TaMnBa4O8 (Cmmm) by HSE -> largest unsigned sphere-projected magnetic moment among manganese sites 3.38 μ_B
Os2NiTlO8 (P-3) by HSE -> largest unsigned sphere-projected magnetic moment among nickel sites 1.64 μ_B, largest unsigned sphere-projected magnetic moment among osmium sites 0.51 μ_B, largest unsigned sphere-projected magnetic moment among oxygen sites 0.12 μ_B
V9O22 (P2_1) by HSE -> largest unsigned sphere-projected magnetic moment among vanadium sites 0.67 μ_B
N2H8NbCl6 (Fm-3m) by HSE -> largest unsigned sphere-projected magnetic moment among niobium sites 0.64 μ_B
cobalt tetrachloroaluminate (C2/c) by HSE -> largest unsigned sphere-projected magnetic moment among cobalt sites 2.69 μ_B
NiLi2P2O7 (P2_1) by HSE -> largest unsigned sphere-projected magnetic moment among nickel sites 1.74 μ_B
Re2YBa4O12 (R-3m) by HSE -> largest unsigned sphere-projected magnetic moment among rhenium sites 0.22 μ_B
Mn2PbK3Cl9 (P-3m1) by HSE -> largest unsigned sphere-projected magnetic moment among manganese sites 4.43 μ_B
ScFeLi2O4 (Imma) by HSE -> largest unsigned sphere-projected magnetic moment among iron sites 4.04 μ_B, largest unsigned sphere-projected magnetic moment among oxygen sites 0.22 μ_B
UYLi2F8 (I-4) by HSE -> largest unsigned sphere-projected magnetic moment among uranium sites 2.53 μ_B
CrIrBr6 (C2) by HSE -> largest unsigned sphere-projected magnetic moment among chromium sites 2.92 μ_B
VSrF6 (P-1) by HSE -> largest unsigned sphere-projected magnetic moment among vanadium sites 0.77 μ_B
PaOBr (C2/m) by HSE -> largest unsigned sphere-projected magnetic moment among protactinium sites 0.79 μ_B
TlNiCl3 (P63/mmc) by HSE -> largest unsigned sphere-projected magnetic moment among nickel sites 1.68 μ_B
Y7FeI12 (R-3) by HSE -> largest unsigned sphere-projected magnetic moment among iron sites 1.64 μ_B, largest unsigned sphere-projected magnetic moment among yttrium sites 0.14 μ_B
cobalt difluoride (Pbcn) by HSE -> largest unsigned sphere-projected magnetic moment among cobalt sites 2.65 μ_B; vs experiment: CoF2 (P42/mnm): ordered moment = 2.57 μB (for Co, at a low temperature)
SnMnMgO4 (Imma) by HSE -> largest unsigned sphere-projected magnetic moment among manganese sites 4.10 μ_B
Sr2AgB2O6 (C2/m) by HSE -> largest unsigned sphere-projected magnetic moment among silver sites 0.45 μ_B
Na2Mn3I2Cl6 (R-3m) by HSE -> largest unsigned sphere-projected magnetic moment among manganese sites 4.52 μ_B
RbNiSbF6 (P3) by HSE -> largest unsigned sphere-projected magnetic moment among nickel sites 1.74 μ_B
Cs2NiRh2Se4 (Fmmm) by HSE -> largest unsigned sphere-projected magnetic moment among rhodium sites 0.71 μ_B
CoCu2LaBa2O7 (Pmmm) by HSE -> largest unsigned sphere-projected magnetic moment among cobalt sites 1.72 μ_B, largest unsigned sphere-projected magnetic moment among copper sites 0.68 μ_B
CuN2F2 (C2/m) by HSE -> largest unsigned sphere-projected magnetic moment among copper sites 0.82 μ_B
Ni2MgRb3F9 (P-3m1) by HSE -> largest unsigned sphere-projected magnetic moment among nickel sites 1.77 μ_B